Crystal; Symmetry; lab value; Theory; Remark; ΔE_f [eV per atom]
YNiO3; Pnma; -; r²SCAN; -; -2.52
DyPmNa₂Te₄; P2/m; -; r²SCAN+rVV10; -; -1.57
C₁₈H₃₀O₂; P1̄; -; r²SCAN+rVV10; -; -0.19
Cd₂Ti₆C; Fm3̄m; -; MACE-MPA-0 (machine-learned potential); -; -0.22
L12 Rh₃Sc; -; formation enthalpy = -207 kJ/mol, or -0.536 eV per atom (by direct synthesis calorimetry); AM05; -; -0.57
Al₂V₅C₃; R3̄m; -; r²SCAN; -; -0.60
Hf₂ZrS₂Se₄; P3m1; -; LDA; -; -1.45
orthorhombic strontium plumbate; Pnma; formation enthalpy = -1.968 eV/atom (powder, 298.15 K, isoperibol solution calorimetry in 6M HCl); LDA; -; -2.05
SnHfS₄; P2₁/m; -; SevenNet-0+D3(BJ) (machine-learned potential); -; -1.12
Mo₄W₃; I4/mmm; -; r²SCAN; -; 0.00
Hg₂CdMgTe₄; I4̄m2; -; MACE-MPA-0 (machine-learned potential); -; -0.30
CrB-type niobium monoboride; -; -; MS2; -; -0.77
Na₅C₄S₂; Immm; -; r²SCAN; -; -0.65
Mn₄LiO₈; P2₁2₁2₁; -; r²SCAN+U; -; -1.93
Al₅Ir₄Pt; P4/m; -; BLYP; doubtful: it includes the strain energy of another functional's geometry; -0.95
rutile-type nickel(II) fluoride; -; formation enthalpy = -667.3 kJ/mol (298 K); r²SCAN; -; -2.26
Sn3Pb3S2Te4; Pm; -; PBEsol; -; -0.37
lithium uranate; Pnma; formation enthalpy = -1970 kJ/mol (298.15 K, solution calorimetry); r²SCAN; -; -2.92
Ti2V2W2MoZn; P4mm; -; LDA; -; -0.11
SnPuKF₆; P3; -; r²SCAN+U; -; -3.33
lithium orthothioborate; Pnma; -; r²SCAN; -; -1.18
GaTiSc₂O; P4/mmm; -; SevenNet-0 (machine-learned potential); doubtful: it relaxed to a cell whose proportions differ from the given one's by over 8%; -1.49
Li₃I₂Br; Cmc2₁; -; HSEsol; -; -1.46
Sn₂CoLa₆S₁₄; P3; -; r²SCAN; -; -1.82